First-principles data

* Ca6PtZn5 (space group Cmmm, orthorhombic): DFT-r2SCAN colour CIELAB (L*) 74, colour CIELAB (a*) 12, colour CIELAB (b*) 2, colour CIELAB (C*) 13
* Ti3NbC2N2 (space group Cmmm, orthorhombic): DFT (LDA) density of states within about 0.4 eV of the Fermi level 0.363 states/eV per atom
* Ti6Co5Ir (space group Immm, orthorhombic), uniaxial strain ∥ [010]: +2%: DFT-HSE06 theoretical band gap 0.00 eV
* Ca3Ag4Au4 (space group Immm, orthorhombic): DFT-r2SCAN states at Fermi level with spin-orbit coupling 0.35 per eV per atom
* silver cyanate (space group P21/m, monoclinic): r2SCAN and r2SCAN+rVV10 static permittivity 7.0
* Li2GeSiO2N2 (space group Pmn21, orthorhombic): a calculation of effective masses (r2SCAN on HSE06's structure, without spin-orbit coupling) (remark: or more) hole mass in the heaviest direction 50 mₑ
* Sn2Zn2SSe3 (space group R3m, rhombohedral): DFT-HSE06 theoretical smallest direct gap 1.303 eV
* NiAu7 (space group Fm-3m, cubic): DFT-r2SCAN lattice constant a 8.117 Å
* Ag2Te3S (space group Cc, monoclinic), (001) face, half a plane of Te termination above Te and S and, on the other side, half a plane of Te termination above Ag: r2SCAN+rVV10 mean surface energy 0.45 J/m², mean tensile surface stress averaged over directions 0.2 N/m
* carbon disulfide (space group Pa-3, cubic), (001)-plane biaxial strain: -0.8%: HSE06+D3 density 1.382 g/cm³, mean distance to the nearest neighbour 1.542 Å, shortest distance from S to its first shell of neighbours 1.542 Å, longest distance from S to its first shell of neighbours 1.542 Å, strain normal to the (001) plane 1.002 % [expt.: unstrained CS2 (phase not stated): density = 1.5539 g/cm³ (157.5 K)]
* W3Mo2 (space group R-3m), (0001) surface, 4.5 Å film: PBEsol+DMFT largest lasting moment of a d shell in the paramagnet 0.048 μB, largest instantaneous moment of a d shell 1.717 μB
* bcc chromium: optB86b-vdW spin moment of Cr 0.80 μB [expt.: ordered moment = 0.4 μB (for Cr, neutron diffraction)]
* cadmium indium selenide (space group I-42m, tetragonal), neutral antisite indium on the cadmium sublattice, 28-atom supercell, referenced to the pure elements: PET-OMat-S (machine-learned potential) defect formation energy 0.18 eV
* Sr2BN2F (space group Pnma), holes: HSE06 + spin-orbit coupling Seebeck coefficient at 900 K (doping 1e+18 per cm³) 678 μV/K, Seebeck coefficient at 900 K (doping 1e+19 per cm³) 480 μV/K, Seebeck coefficient at 900 K (doping 1e+20 per cm³) 285 μV/K, Seebeck coefficient at 900 K (doping 1e+21 per cm³) 111 μV/K
* AgAuTe4 (space group P2/c): RPBE theoretical band gap 0.00 eV [expt.: band gap = 0 eV (metallic, no gap)]
* barium zirconium borate (space group R-3c, rhombohedral): DFT-r2SCAN mean electron mass 1.60 electron masses
* MnRh3 (space group Pm-3m, cubic): DFT-r2SCAN unscreened plasma energy of free electrons 5.25 eV, lowest plasmon 9.13 eV, plasmonic quality −ε1/ε2 at 633 nm 0.76, sunlight absorbed by an opaque piece 24 %, daylight through a 10 nm film 15 %, mean interband ε2 from 800 to 2500 nm 80
* CaFe2Si4O12 (space group C2, monoclinic): DFT-HSE06 theoretical band gap 4.09 eV
* Ti2AlN(0001)/TlBiTe2(0001) stack: r2SCAN+rVV10 (remark: this method failed a lab check: work of separation) work of separation 2.41 J/m²
* Ba2InAs2F (space group I-42d, tetragonal): DFT-HSE06 theoretical band gap 1.44 eV
* Sr3CaZn2N3Cl3 (space group Cm, monoclinic): DFT-r2SCAN volume 19.5 Å³ per atom
* Mg4NiPd (space group P4/mmm, tetragonal): DFT-r2SCAN states at the Fermi level 0.40 per eV per atom
* Pt2SiS6 (space group C2/m, monoclinic): r2SCAN+rVV10 volume 19.3 Å³ per atom
* cubic MnV2O4: MS2 spin moment of Mn 3.85 μB, spin moment of V 1.51 μB [expt.: ordered moment = 4.2 μB (for Mn, roughly, at 5 K, by neutron diffraction, on a powder), ordered moment = 1.3 μB (for V, roughly, at 5 K, by neutron diffraction, on a powder)]